[r2SCAN+rVV10] Mg2AsI (R-3m): formation energy from the elements = -0.88 eV atom⁻¹
[r2SCAN+rVV10] K3NbS4 (No. 217): formation energy from the elements = -1.48 eV atom⁻¹
[MS-PBEl] SrCd3Au4 (No. 156): formation energy from the elements = -0.31 eV atom⁻¹
[DFT (r2SCAN)] UFeSi (No. 62): formation energy from the elements = -0.36 eV atom⁻¹
[DFT (r2SCAN)] TiTa2W4 (C2/m): formation energy from the elements = -0.04 eV atom⁻¹
[DFT (r2SCAN)] FeRh6Pt2 (No. 136): formation energy from the elements = -0.08 eV atom⁻¹
[DFT (r2SCAN)] Zr8Co2Ru (C2/m): formation energy from the elements = -0.17 eV atom⁻¹
[r2SCAN+U] Sr3FeMoO7 (No. 107): formation energy from the elements = -2.64 eV atom⁻¹
[DFT (r2SCAN)] Fe31Pd32P (No. 139): formation energy from the elements = -0.12 eV atom⁻¹
[DFT (r2SCAN)] ScMo2O6 (P21/c): formation energy from the elements = -2.59 eV atom⁻¹
[r2SCAN+rVV10] CsMg3ZnAs3 (No. 25): formation energy from the elements = -0.72 eV atom⁻¹
[WC] IrAgCu6 (No. 123) (remark: doubtful: it includes the strain energy of another functional's geometry): formation energy from the elements = 0.10 eV atom⁻¹
[PET-MAD-S 1.6 (machine-learned potential)] InPt2Te3 (No. 164): formation energy from the elements = -0.26 eV atom⁻¹
[vdW-DF] BaN6 (No. 11): formation energy from the elements = -0.33 eV atom⁻¹ [observed: formation enthalpy = -0.03296 eV/atom (thermochemical measurement)]
[AM05] V3Zn6AlGa2 (No. 12) (remark: doubtful: it includes the strain energy of another functional's geometry): formation energy from the elements = -0.17 eV atom⁻¹
[DFT (r2SCAN)] Ba2AgPO6 (I4/m): formation energy from the elements = -1.98 eV atom⁻¹
[DFT (PBE)] C15 ErPt2: formation energy from the elements = -1.11 eV atom⁻¹ [observed: formation enthalpy = -323.3 kJ/mol (powder, direct synthesis calorimetry)]
[r2SCAN+U] TiV3O9 (No. 9): formation energy from the elements = -2.53 eV atom⁻¹
[DFT (PBEsol)] Cs2OsCl5Br (No. 107): formation energy from the elements = -1.25 eV atom⁻¹
[DFT (r2SCAN)] HgAg4 (Immm): formation energy from the elements = 0.02 eV atom⁻¹
[DFT (r2SCAN)] HfZnGe (No. 129): formation energy from the elements = -0.41 eV atom⁻¹
[r2SCAN+rVV10] Pb3S (No. 193): formation energy from the elements = -0.01 eV atom⁻¹
[DFT (r2SCAN)] CaYPt (Pnma): formation energy from the elements = -0.91 eV atom⁻¹
[DFT (r2SCAN)] LiRh2Ge (Fm-3m): formation energy from the elements = -0.67 eV atom⁻¹